{"compound": "monoclinic tungsten(IV) oxide", "method": "BLYP", "a [Å]": 5.669, "unit cell dimension b [Å]": 4.974, "lattice parameter c [Å]": 5.761, "unit-cell angle β [°]": 120.53, "experiment": "a = 5.575, b = 4.9, c = 5.663 Å (polycrystal, powder X-ray diffraction, on the paper's own axes)"}
{"compound": "LiSe₃Ta", "space_group": "R3c, no. 161", "method": "EV93", "remark": "doubtful: the cells may differ in a second way, such as a distortion that only some of them made, so their differences needn't come from the stated change", "average high-frequency dielectric constant": 14.87}